{"formula": "Cl3 Rb1", "sg": "Pa-3, no. 205", "xc": "r2SCAN+rVV10", "volume [Å³ per atom]": 31.3}
{"formula": "Ca1 Pb3 Sn1", "sg": "Cmmm, no. 65", "xc": "r2SCAN", "volume [Å³ per atom]": 29.4}
{"formula": "La1 Pt1 Si1", "sg": "P-6m2, no. 187", "xc": "r2SCAN", "volume [Å³ per atom]": 22.4}
{"formula": "Na2BaPt2", "sg": "P-3m1", "xc": "PBE", "volume [Å³ per atom]": 27.4}
{"formula": "Ge1 O1 Sb2 Si1", "sg": "Cc, no. 9", "case": "+2% axial strain in the [001] direction", "xc": "PBEsol", "volume [Å³ per atom]": 24.2}
{"formula": "In2 Li1 Ti3", "sg": "P2/m, no. 10", "xc": "r2SCAN", "volume [Å³ per atom]": 18.5}
{"formula": "B4 Os4 Pr1", "sg": "P42/nmc, no. 137", "xc": "PBE", "volume [Å³ per atom]": 12.3}
{"formula": "Ag1 O2 Rb1", "sg": "Cmcm, no. 63", "xc": "r2SCAN+rVV10", "volume [Å³ per atom]": 20.2}
{"formula": "Ba", "sg": "Im-3m", "case": "at 1.5 GPa", "xc": "PBEsol", "volume [Å³ per atom]": 50.8, "observed": "Ba (Im-3m) at ambient pressure: volume 62.50 Å³/atom (5 K, diffraction)"}
{"formula": "antifluorite Li2Se", "case": "-2% axial strain in the [111] direction", "xc": "PBEsol", "volume [Å³ per atom]": 17.4, "observed": "unstrained Li2Se (Fm-3m): volume 18.05 Å³/atom (diffraction)"}
{"formula": "As1 Hg1 Na1", "sg": "P63/mmc, no. 194", "xc": "PBE", "volume [Å³ per atom]": 26.3}
{"formula": "fcc Sn", "xc": "PBEsol", "volume [Å³ per atom]": 26.4, "observed": "Sn (I41/amd): volume 27.05 Å³/atom (diffraction)"}